Calculated properties

At the r2SCAN level, Ag5Sb4O12 [R3m] shows a D_calc of 7.19 g cm⁻³, an energy above the convex hull of competing phases of 59 meV atom⁻¹, a cohesive energy of 3.83 eV/atom and a DOS at E_F of 0.12 per eV per atom.
At the r2SCAN level, ThVO4Cl [C2/m] shows an electron eff. mass (6° off the (100) normal) of 2.6 m0, an electron effective mass along [010] of 3.6 m0 and an electron effective mass along a direction 6° from [001] of 4.0 m0.
According to r2SCAN, a random alloy of Zr0.25Th0.75Ge2 [Cmcm] has an E_form of -0.6 eV/atom.
According to r2SCAN+rVV10, a cubic LaZn(111)/trigonal Sc2C(0001) stack has a shortest nearest-neighbour distance across the interface of 2.76 angstrom and a contact potential V_c of -0.87 eV.
At the r2SCAN+U+rVV10 level, monoclinic chromic chloride shows a ⟨V_Bader⟩(Cr) of 9.0 Å3 and a ⟨V_Bader⟩(Cl) of 26.7 Å3.
According to r2SCAN, Y3Ni3Al [Cmcm] has an Y 4d partial density of states at the Fermi level per eV per Y atom of 0.72, a Ni 3d partial density of states at the Fermi level per eV per Ni atom of 0.54 and an Al 3p partial density of states at the Fermi level per eV per Al atom of 0.87.
At the HSE06+SOC level, electrons in the conduction band of IrSiS [P21/c] shows a thermopower at 300 K for a doping level of 1e+18 cm⁻³ of -628 uV/K, a thermopower at 300 K for a doping level of 1e+19 cm⁻³ of -430 uV/K, a thermopower at 300 K for a doping level of 1e+20 cm⁻³ of -238 uV/K and a thermopower at 300 K for a doping level of 1e+21 cm⁻³ of -78 uV/K.
According to AM05, TiNiSi-type MnCoSi has an electronic DOS in a window of about ±0.4 eV centered on the Fermi energy of 0.733 states/eV per atom, an electron spin polarization in an energy window around E_F of -21.67 % and a maximum local spin moment of 2.727 μB. As measured, it has an ordered moment of 2.2 μB (for Mn, roughly, in the non-collinear state).
At the r2SCAN level, PtAu2Sn4 [C2/m] shows a spectral width of the hyperbolic regime of 0.00 eV and a mean interband ε″ (800–2500 nm) of 47.
According to r2SCAN, SrCa2RhO5 [Immm] has a rhodium 4d occupation number per atom of 6.9, a centre of gravity of the occupied Rh 4d states with respect to the top of the valence band of -3.59 eV, an oxygen 2p occupation number per atom of 5.2 and a centre of gravity of the occupied O 2p states with respect to the top of the valence band of -2.83 eV.
According to r2SCAN+SOC, Na2PdSe2 [Cmc21] (remark: The undoped crystal's own electrons and holes change the coefficient by 10 μV/K or more up to 10¹⁹ per cm³ at 900 K, and the second set's often at heavier doping and lower temperature too. Those values, of which some even have their sign reversed, hang on the gap, and on giving electrons and holes the same relaxation time. r2SCAN usually makes a gap too narrow. HSE06 gives these bands a gap of 1.54 eV) has a S_a (undoped, 600 K) of -631 uV/K, a S_a (undoped, 900 K) of -418 uV/K, a thermopower S (undoped, b direction, 600 K) of 310 uV/K, a thermopower S (undoped, b direction, 900 K) of 184 uV/K, a Seebeck tensor component S_cc at 600 K without doping of -162 uV/K and a Seebeck tensor component S_cc at 900 K without doping of -212 uV/K.
According to r2SCAN, MgNi3P2 [C2/m] has an imaginary part of the interband dielectric function at 3 eV of 11 and an imaginary part of the interband dielectric function at 5 eV of 7.6.
At the r2SCAN level, CaPdSeO6 [P312] (remark: signs depend on the cell's orientation) shows an ionic contribution to the Pockels coefficient r22 of 0.37 pm/V and an ionic contribution to the Pockels coefficient r41 of -0.13 pm/V.
At the r2SCAN level, TiNiAs2 [Pnma] shows a calculated bandgap of 0.0 eV.
According to r2SCAN, C12H13Cl3O [P21] has an E_g (r2SCAN, no SOC) of 3.32 eV.
At the r2SCAN level, CuAuF5 [P-1] shows a mean net atomic charge of Cu from Bader analysis of 1.51 e, a mean net atomic charge of Au from Bader analysis of 1.54 e and a mean net atomic charge of F from Bader analysis of -0.61 e.
At the r2SCAN+rVV10 level, La4InSbN [Cmcm] shows a net magnetic moment μ of 0.1 μ_B/atom.
According to r2SCAN, HfCo4Al3 [P4/mmm] has an E_form of -0.5 eV/atom.
According to r2SCAN, Bi6MgO8(SO4)2 [C2] has a B_0 of 49 GPa.
At the HSE06 level, potassium calcium bromide [Cmcm] (-1.5% equibiaxial strain in (001)) shows a frequency of the lowest Γ-point optical mode (negative values denote imaginary frequencies) of 38.77 1/cm.
According to r2SCAN, IrGe2 [Fm-3m] has a first-neighbor distance r(Ir–Ge) of 2.56 angstrom.
At the r2SCAN level, RbNaO [P4/nmm] shows a c_V(298 K) of 0.556 kJ/(kg K).
At the r2SCAN+rVV10 level, ditin pyrophosphate [P-1] shows a ΔE(VB1–VB2) of 0.19 eV.
According to r2SCAN, TaIrCuGa [F-43m] has a gallium 4s occupation number per atom of 1.1, a centre of gravity of the occupied Ga 4s states with respect to the top of the valence band of -7.89 eV, a gallium 4p occupation number per atom of 2.6 and a centre of gravity of the occupied Ga 4p states with respect to the top of the valence band of -4.07 eV.